Calculated properties

At the r2SCAN+rVV10 level, rhombohedral Na3Tl3SrI8 (space group R-3m) shows a mean Bader charge (Na) of 0.87 e, a mean Bader charge (Tl) of 0.60 e, a mean Bader charge (Sr) of 1.54 e and a mean Bader charge (I) of -0.74 e.
At the r2SCAN level, monoclinic Cs3Ag(PO4)2 (space group C2/m) shows a mean Bader charge (Cs) of 0.90 e, a mean Bader charge (Ag) of 1.24 e, a mean Bader charge (P) of 3.83 e and a mean Bader charge (O) of -1.45 e.
According to r2SCAN, trigonal Rb3TlOs2O8 (space group P-3m1) has a mean electron mass of 6.40 electron masses.
According to r2SCAN+rVV10 shifted to the HSE06 gap, orthorhombic C5H5BrClN (space group Pca2_1) has a refractive index at 589 nm (along a) of 1.79, a refractive index at 589 nm (along b) of 1.73 and a refractive index at 589 nm (along c) of 2.07.
At the r2SCAN level, the (001) surface of OsGa2 (space group Fddd) (8.7 Å film) shows a mean distance to the nearest neighbour of 2.558 Å, a distance between the film's outermost nuclei of 6.749 Å and a shortest distance between two atoms of 2.492 Å.
At the r2SCAN level, orthorhombic Y2PdO4 (space group Pbca) (evaluated at temperature T = 300 K) shows a lattice thermal conductivity (a) of 9.0 W/(m K), a lattice thermal conductivity (b) of 11 W/(m K) and a lattice thermal conductivity (c) of 5.1 W/(m K).
According to r2SCAN, monoclinic Y10Ge3Se7 (space group C2/m) has a volume of 24.5 Å³ per atom.
According to PBEsol, rhombohedral Mg3BeSTe3 (space group R3m) has a lowest optical phonon at the zone centre (negative if imaginary) of 56.57 cm⁻¹, a mean electronic relative permittivity of 5.911, a long-wavelength refractive index (mean over directions) of 2.431 and a birefringence (extraordinary less ordinary index) of -0.021.
According to PBEsol, orthorhombic B2NP (space group Pmn2_1) (strained +3.6% in shear between [100] and [010]) has a mean distance to the nearest neighbour of 1.669 Å, a shortest distance from P to its first shell of neighbours of 1.856 Å and a longest distance from P to its first shell of neighbours of 1.964 Å.
According to HSE06 + spin-orbit coupling, holes in triclinic Cs2Li2TiO4 (space group P-1) (remark: The holes are so heavy that they may hop rather than move in bands, which the calculation assumes) has a Seebeck coefficient at 600 K (doping 1e+18 per cm³) of 774 μV/K, a Seebeck coefficient at 600 K (doping 1e+19 per cm³) of 576 μV/K, a Seebeck coefficient at 600 K (doping 1e+20 per cm³) of 378 μV/K and a Seebeck coefficient at 600 K (doping 1e+21 per cm³) of 180 μV/K.
At the r2SCAN level, hexagonal TbPdAs (space group P6_3mc) (remark: 4f moments left out) shows a net moment of 0.00 μB per atom.
According to r2SCAN+rVV10, Rb3Bi2PuS6 (space group C2/m) has a volume of 28.4 Å³ per atom.
At the r2SCAN level, the (11-1) surface of Zn16Si7CO32 (space group Cm) shows a surface energy of 0.97 J/m².
At the AFQMC on cohesion (with the RPA's size correction) level, trigonal CaAs2O6 (space group P-31m) shows a cohesive energy by AFQMC of 4.72 eV per atom and a share of the cohesive energy that comes from correlation of 50 %.
According to r2SCAN, orthorhombic YZr2As3 (space group Immm) has a volume of 21.6 Å³ per atom.
According to r2SCAN, Cs3Tm(PO4)2 (space group P-3m1) has a distance to the next valence band of 0.00 eV.
As measured, SrN2 (I4/mmm) has a bulk modulus of 78 GPa (298 K, synchrotron powder XRD in a diamond-anvil cell). According to PBEsol, SrN2 (space group I4/mmm) has a bulk modulus of 79 GPa.
According to r2SCAN, hexagonal Ti6AlP2 (space group P-62m) has an absorption of a small sphere in water (400 to 700 nm) of 15 μm²/μm³ and an absorption of a small sphere in water (700 to 1350 nm) of 3.7 μm²/μm³.
According to r2SCAN+rVV10 with HSE06 band edges, Zn(0001) [P6_3/mmc] on a La2O3(0001) [P-3m1] substrate, fit 2 (remark: this method failed a lab check: a barrier's change between two metals on one substrate) has an electron barrier of 1.68 eV and a hole barrier of 3.60 eV.
At the Stillinger-Weber (force field) level, tetragonal ordered CdS0.6Se0.4 (space group I-4m2) (uniaxial [001] strain of +1%) shows a lowest optical phonon at the zone centre (negative if imaginary) of 61.69 cm⁻¹.
According to r2SCAN+rVV10, Ba2PbO4(001) [I4/mmm]/KHgF3(100) [Pm-3m], fit 2 has a work of separation of 1.73 J/m², a shortest distance across of 2.14 Å and an interface dipole of -0.243 eV.
According to PBEsol+DMFT, rhombohedral CoNi3 (space group R-3m) has a largest lasting moment of a d shell in the paramagnet of 1.412 μB, a largest instantaneous moment of a d shell of 1.794 μB and a mass enhancement of the quasiparticles of 3.112.
At the r2SCAN level, rhombohedral MgCN2 (space group R-3m) shows a calculated band gap of 4.28 eV.
At the r2SCAN level, CsBiNb2O7 (space group Pmc21) shows a quadrupole coupling size (Bi) of 361 MHz, a highest NQR line (Bi) of 55.4 MHz, a field gradient Vzz (Nb) of 3.36 ×10²¹ V/m², a field gradient's asymmetry (Nb) of 0.45, a quadrupole coupling size (Nb) of 26.0 MHz and a highest NQR line (Nb) of 4.26 MHz.